First-principles data

| Compound | Space group | Case | lab value | Method | Volume per atom [Å3/atom] |
|---|---|---|---|---|---|
| BeIrZr | Pnma | - | - | DFT (PBEsol) | 14.5 |
| rock salt BrNa | - | -0.5% biaxial strain in the (110) plane | unstrained BrNa (Fm-3m): volume 26.64 Å³/atom (diffraction) | DFT (PBEsol) | 26.0 |
| Al₅Cu | P2/m | - | - | r2SCAN meta-GGA | 15.1 |
| Ge₂NiPt₃Si₂ | Pm | - | - | DFT (PBEsol) | 14.9 |
| AsNa₃S₄ | I4̄2m | - | - | r2SCAN meta-GGA | 26.9 |
| Cl₄ILi | P1̄ | - | - | r2SCAN+D4 | 25.2 |
| body-centered cubic Rb | - | at 6 GPa | Rb (Im-3m) at ambient pressure: volume 88.37 Å³/atom (77 K, diffraction) | AM05 | 46.3 |
| SeTi | P6₃/mmc | - | volume 17.06 Å³/atom (diffraction) | DFT (PBEsol) | 16.5 |
| Cl₂NbS₂ | Cm | - | Cl2NbS2 (C2/m): volume 21.75 Å³/atom (diffraction) | r2SCAN+rVV10 | 21.1 |
| Ni₂Se₃Sr₅ | Cmmm | - | - | r2SCAN meta-GGA | 30.1 |
| MoPRh | Pnma | - | - | r2SCAN meta-GGA | 13.6 |
| Ga7Zr3N10 | R3m | - | - | r2SCAN meta-GGA | 11.7 |
| fluorite CeO₂ | - | -0.75% biaxial strain in the (001) plane | unstrained CeO2 (Fm-3m): volume 13.19 Å³/atom (295 K, diffraction) | MS2 | 13.1 |
| chalcopyrite Sb₂SiZn | - | - | - | r2SCAN+rVV10 | 27.1 |
| Pt | Fm-3m | -0.8% uniaxial strain along [110] | unstrained Pt (Fm-3m): volume 15.08 Å³/atom (diffraction) | PET-OMat-S (machine-learned potential) | 15.6 |
| Br₄InK₃ | Pm3̄m | - | - | r2SCAN+rVV10 | 34.9 |